Simulation summary

CCl<sub>3</sub>F<sub>3</sub>Si in C2/m, no. 12, under 1 GPa pressure / HSE06+D3 (remark: without LO-TO splitting) / maximum zone-center phonon frequency (no LO-TO splitting): 1225 cm-1
CuGeAsTe in R3m, C substituting for As, 1 in 7 / r²SCAN+SOC / mean density of states in a window of roughly ±0.4 eV centred on E<sub>F</sub>: 0.279 states/eV per atom
Sc4InC2As in P-6m2 / DFT-r2SCAN (remark: metallic, and in good metals electrons carry most of the heat) / bulk modulus divided by modulus of rigidity: 1.62 / compressional wave velocity: 6.23 km/s / shear sound velocity: 3.63 km/s / Debye velocity: 4.02 km/s / Debye temperature (Θ<sub>D</sub>): 462 K / theoretical minimum κ<sub>L</sub>: 1.1 W/(m K)
α-TiCr<sub>2</sub>, +3% equibiaxial strain in (001) / DFT (LDA) / mean density of states in a window of roughly ±0.2 eV centred on E<sub>F</sub>: 0.575 states/eV per atom / total energy per atom referenced to zero strain: 19.57 meV per atom / mean in-plane normal stress in the tension-positive convention: 7.720 GPa
amorphous In2O3, Pt on In's site / DFT-HSE06 (remark: this method failed its lab check; a learned potential made the glass; only 2 of 6 sites gave a value) / σ[ε(-1/-2)] over sites, level referenced to the VBM: 0.27 eV / σ[ε(-2/-3)] over sites, level referenced to the VBM: 0.22 eV / σ[ε(-1/-3)] over sites, level referenced to the VBM: 0.25 eV
titanium digermanide (TiGe<sub>2</sub>) in I4/mmm, no. 139 / OFR2 / V/N: 15.9 A^3/atom [experiment: TiGe2 (Fddd): volume 15.97 Å³/atom (diffraction)]
Sr<sub>2</sub>LaGaO<sub>5</sub> in Fmmm, no. 69, self-trapped hole polaron / DFT-r2SCAN / self-trapping energy: 0.60 eV / energy level above the valence band maximum: 1.81 eV / strain energy of the distorted lattice: 1.18 eV / hopping barrier: 0.17 eV
Ag<sub>2</sub>USb<sub>2</sub>S<sub>6</sub> in C2/m, no. 12 / DFT-r2SCAN / VB1–VB2 splitting in the spin channel of the VBM: 0.03 eV
FePS in P2<sub>1</sub>/c, no. 14 / DFT-r2SCAN / dimensionless Fröhlich coupling strength for electrons: 0.359 / electron polaron binding energy: 21 meV / polaron mass for electrons: 2.1 m_e / effective LO phonon energy ħω_LO: 57 meV
Mg<sub>8</sub>RuAu<sub>2</sub> in Immm, no. 71 / DFT-r2SCAN / mean atoms-in-molecules (AIM) charge on Mg: 1.47 e / mean atoms-in-molecules (AIM) charge on Ru: -4.96 e / mean atoms-in-molecules (AIM) charge on Au: -3.40 e
Au<sub>5</sub>Sn<sub>7</sub> in C2/m, no. 12 / DFT-r2SCAN / real part of the dielectric function at 633 nm: -29 / imaginary part of the dielectric function at 633 nm: 24
K4Li25 in I-43m / DFT-r2SCAN / incompressibility: 10 GPa
HfMoN2 in Pmmn / PET-OMat-S (machine-learned potential) / lowest Γ-point phonon frequency excluding acoustic modes (imaginary reported as negative): -146.0 cm-1
ZnRhSnS4 in Imma / DFT-r2SCAN / Zn 3d projected DOS at the Fermi level (states/eV per Zn atom): 0.005 / Rh 4d projected DOS at the Fermi level (states/eV per Rh atom): 0.69 / Sn 5s projected DOS at the Fermi level (states/eV per Sn atom): 0.17 / Sn 5p projected DOS at the Fermi level (states/eV per Sn atom): 0.041 / S 3p projected DOS at the Fermi level (states/eV per S atom): 0.18
Cs<sub>2</sub>AmCl<sub>6</sub> in I4/mmm, no. 139 / r²SCAN+rVV10 shifted to the HSE06 gap / calculated absorption onset relative to the band gap: 0.20 eV / E<sub>onset</sub> (direct absorption, α = 10/μm): 1.92 eV / direct absorption coefficient at 589 nm: 9.7 per μm / ideal solar cell efficiency for a 0.5 μm thick absorber with direct absorption only: 19.0 %
Tl<sub>2</sub>Ni<sub>3</sub>PdSe<sub>6</sub> in P-3m1, no. 164 / DFT-r2SCAN / EFG V<sub>zz</sub> (Tl): -15.4 ×10²¹ V/m² / thallium electric field gradient (EFG) asymmetry parameter: 0.00 / EFG V<sub>zz</sub> (Ni): -7.15 ×10²¹ V/m² / nickel electric field gradient (EFG) asymmetry parameter: 0.03 / Ni quadrupolar coupling magnitude: 28.0 MHz / highest Ni NQR frequency: 14.0 MHz